Computed values

Within r²SCAN+U+rVV10, KNiCoCl6 (P312) is found to have an average Bader charge of K of 0.88 e, an average Bader charge of Ni of 1.18 e, an average Bader charge of Co of 1.26 e and an average Bader charge of Cl of -0.55 e. Within r2SCAN meta-GGA, Ca3IrCu (Pmmn) is found to have a real part ε1 of the complex permittivity for 633 nm light of -1.1 and an imaginary part of the dielectric function at 633 nm of 12. Ti6Ga2C (Fm-3m, cubic) was studied in r2SCAN meta-GGA, where its formation enthalpy equals -0.51 eV per atom. Within r2SCAN meta-GGA, B2 ScAl is found to have a color coordinate L* of 82, an a* of -1, a CIELAB yellow-blue coordinate b* of 5 and a chroma (C*ab) of 5. Cs2Yb2SbP (P4mm, tetragonal) was studied in r²SCAN+rVV10, where its atomic volume equals 37.3 Å3/atom. Within r2SCAN meta-GGA, Yb2RhOsO6 (C2/m) is found to have a principal component of the electric field gradient at the rhodium site of 1.91 ×10²¹ V/m². Neutral interstitial Sn (Sn_{i}) in Cu2FeSnS4 (P-42m, tetragonal) (32-atom host supercell) was studied in HSEsol, where its M_tot per cell equals 1.999 μ_B and its highest spin moment of any atom equals 3.447 μ_B. UB2 (P6/mmm) was studied in r2SCAN meta-GGA, where its imaginary part of the interband dielectric function at 0.5 eV equals 47, its imaginary part of the interband dielectric function at 0.75 eV equals 40, its imaginary part of the interband dielectric function at 1 eV equals 45, its imaginary part of the interband dielectric function at 1.25 eV equals 42, its imaginary part of the interband dielectric function at 1.5 eV equals 38 and its imaginary part of the interband dielectric function at 2 eV equals 38. RbLiRuF6 (P312) was studied in r²SCAN shifted to the HSE06 gap, where its RI (long-wavelength limit) equals 1.50, its optical dielectric constant equals 2.26, its n at 589 nm equals 1.52, its static electronic birefringence equals 0.012, its Δn at 589 nm equals 0.016 and its direct absorption onset at α = 1 μm⁻¹ equals 2.57 eV. Rb2PbBr4 (Pbam, orthorhombic) was studied in r²SCAN+SOC, where its spin-splitting energy ΔE (VB) equals 0.00 meV, its valence-band spin-splitting coefficient α equals 0.00 eV Å, its spin-splitting energy ΔE (CB) equals 0.00 meV and its SOC-induced spin-splitting parameter α (conduction band) equals 0.00 eV Å. Within r2SCAN meta-GGA, the (010) face of orthorhombic CaSnO3 (O termination above Sn, from the bulk band edges) is found to have a surface electron affinity χ of 3.46 eV. Al2S3 (R-3c, rhombohedral) (temperature: 300 K) was studied in r2SCAN meta-GGA, where its lattice heat conductivity equals 11 W m-1 K-1, its lattice thermal conductivity κl in the absence of isotopic disorder equals 11 W m-1 K-1, its lattice thermal conductivity at a grain size of 100 nm equals 7.5 W m-1 K-1, its lattice heat diffusivity equals 5.1 mm²/s, its volumetric specific heat at constant volume equals 2.05 MJ/(m³ K) and its heat-capacity-weighted anharmonic linewidth (% of frequency) equals 1.2. Within r²SCAN shifted to the HSE06 gap, Ba2AlAmO5 (P2_1, monoclinic) is found to have a refractive index at 589 nm in a direction 51° from the a axis of 1.90, a real part of the refractive index for E ∥ b at 589 nm of 2.30 and a principal index of refraction at λ = 589 nm with vibration direction 24° from c of 2.35. Within r²SCAN+rVV10, Rb6MnP4 (P63mc) is found to have a magnetization M of 0.09 μB per atom. Hf8Fe3Ni (P422, tetragonal) was studied in DFT (PBEsol), where its formation enthalpy equals -0.25 eV per atom. Within rVV10, CdI2-type PdTe2 is found to have an atomic volume of 26.2 Å3/atom. In experiments on it, the volume is 23.90 Å³/atom (113 K, diffraction).